DFT results

## Sb₂S₂Se [C2/m, #12], neutral missing antimony atom (V(Sb)) (3-fold site), simulation box of 30 atoms
TASK results
calculated largest gap near EF: 1.562 eV
calculated energy gap between occupied and unoccupied states: 0.000 eV
experiment: Sb2S2Se (alloy, Pnma): band gap 1.42 eV (film, optical transmission)

## Al7P4As2Sb [R3m], neutral As-on-Al antisite (site 7 of 7), 56-atom cell
B3LYP results
calculated largest gap near EF: 0.896 eV
calculated energy gap between occupied and unoccupied states: 0.896 eV

## beta-TeO₃, tellurium-site lutetium (Lu(Te)), 25% Lu-doped
HSE06 results
calculated largest gap near EF: 0.924 eV
calculated energy gap between occupied and unoccupied states: 0.000 eV
total magnetic moment per cell: 3 Bohr magnetons
highest spin moment of any atom: 0.443 Bohr magnetons
experiment: undoped TeO3 (VF3-type rhombohedral (phase I, beta-TeO3), R-3c): band gap 3.25 eV (powder)

## NiCO5 [P1]
HSE06 results
remark: doubtful: a missing or small moment may come from starting with too little spin, or none
calculated largest gap near EF: 2.479 eV
calculated energy gap between occupied and unoccupied states: 2.479 eV

## Ga₂S₃ [I4₁md, #109]
HSE06 results
calculated largest gap near EF: 3.648 eV
calculated energy gap between occupied and unoccupied states: 3.648 eV
experiment: Ga2S3 (Cc): band gap 3.2 eV

## P2S5 [C2/c]
DD-r²SCANH results
calculated largest gap near EF: 3.399 eV
calculated energy gap between occupied and unoccupied states: 3.399 eV

## Na₂LaBiTe₄ [P2/m, #10], lanthanum-site strontium (Sr(La)), on 1 of 4 sublattice sites
HSE06 results
remark: doubtful: the k-mesh, or the interpolation on it, may be too coarse
calculated largest gap near EF: 1.738 eV

## HgZn₃SeTe₃ [Amm2, #38], neutral missing tellurium atom (V(Te)) (next to 1 Hg and 3 Zn), simulation box of 32 atoms
optPBE-vdW results
calculated largest gap near EF: 0.371 eV
calculated energy gap between occupied and unoccupied states: 0.371 eV

## Ca2GeS4 [Ama2], Sn substituting for Ge, 1 in 4
B3LYP results
calculated largest gap near EF: 4.073 eV
calculated energy gap between occupied and unoccupied states: 4.073 eV

## IrSF [R3m], Sb substituting for S, 1 in 16
LDA results
calculated largest gap near EF: 0.930 eV
calculated energy gap between occupied and unoccupied states: 0.000 eV

## SnSiO₄ [Cmmm, #65], silicon-site germanium (Ge(Si)), on 1 of 4 sublattice sites
HSE06 results
calculated largest gap near EF: 3.885 eV
calculated energy gap between occupied and unoccupied states: 3.885 eV

## Cu2GeO3 [Cc], Si substituting for Ge, 25% Si
r2SCAN results
calculated largest gap near EF: 0.470 eV
calculated energy gap between occupied and unoccupied states: 0.470 eV

## chalcopyrite AgInS2 [I-42d], V substituting for In, 1 in 10
DD-RSH-CAM results
calculated largest gap near EF: 2.107 eV
calculated energy gap between occupied and unoccupied states: 2.107 eV
total magnetic moment per cell: 2 Bohr magnetons
highest spin moment of any atom: 1.838 Bohr magnetons
experiment: undoped AgInS2 (chalcopyrite, I-42d): band gap 1.91 eV (300 K, direct, photoconductivity)

## SnSTe [C2, #5], neutral missing tellurium atom (V(Te)), simulation box of 36 atoms
HISS results
calculated largest gap near EF: 2.000 eV
calculated energy gap between occupied and unoccupied states: 2.000 eV

## Ba₃WO₆ [C2/m, #12], oxygen-site arsenic (As(O)) (3-fold site), on 1 of 24 sublattice sites
HISS results
calculated largest gap near EF: 2.061 eV
calculated energy gap between occupied and unoccupied states: 2.061 eV
total magnetic moment per cell: 1 Bohr magnetons
highest spin moment of any atom: 0.531 Bohr magnetons

## Ge2As2Te5 [P-3m1], Cl substituting for Te (next to 3 As), 20% Cl
BEEF-vdW results
remark: doubtful: the cells may differ in a second way, such as a distortion that only some of them made, so their differences needn't come from the stated change
calculated largest gap near EF: 0.336 eV

## CsRbAgSb [P2₁/m, #11]
DD-r²SCANH results
calculated largest gap near EF: 2.146 eV
calculated energy gap between occupied and unoccupied states: 2.146 eV

## CsScS₂ [P6₃/mmc, #194], scandium-site indium (In(Sc)), on 1 of 8 sublattice sites
DD-RSH-CAM results
calculated largest gap near EF: 3.037 eV
calculated energy gap between occupied and unoccupied states: 3.037 eV

## SrTa₄O₁₁ [P6₃22, #182], tantalum-site gold (Au(Ta)) (site 1 of 2), on 1 of 8 sublattice sites
LDA results
calculated largest gap near EF: 1.517 eV
calculated energy gap between occupied and unoccupied states: 1.517 eV

## Sr3CaIrO6 [R-3c], Cl substituting for O, 1 in 24
PBEsol results
calculated largest gap near EF: 1.912 eV
calculated energy gap between occupied and unoccupied states: 0.000 eV

## Sb4O5Cl2 [P21/c], Te substituting for Cl, 1 in 8
DSH results
calculated largest gap near EF: 1.836 eV
calculated energy gap between occupied and unoccupied states: 1.635 eV
total magnetic moment per cell: 1 Bohr magnetons
highest spin moment of any atom: 0.458 Bohr magnetons
experiment: undoped Sb4O5Cl2 (P21/c): band gap 3.4 eV (powder, UV-vis absorption edge)

## gamma-InSe [R3m], Ti substituting for Se (site 1 of 2), 1 in 14
r²SCAN+rVV10 results
calculated largest gap near EF: 0.665 eV
calculated energy gap between occupied and unoccupied states: 0.665 eV
experiment: undoped InSe (R3m): band gap 1.35 eV (at an unstated temperature, from exciton peaks in transmission)

## Cd2Zn3Te5 [R3m], neutral Cd vacancy (site 1 of 2), 40-atom cell
AM05 results
calculated largest gap near EF: 0.970 eV
calculated energy gap between occupied and unoccupied states: 0.000 eV
experiment: Cd0.4Zn0.6Te (alloy, zincblende, F-43m): optical gap 1.7 eV (film, direct, thermally evaporated, annealed at 400 C in Ar, UV-VIS-NIR spectroscopy)

## CdIn₂GeO₆ [R3, #146]
HSE12 results
calculated largest gap near EF: 3.142 eV
calculated energy gap between occupied and unoccupied states: 3.142 eV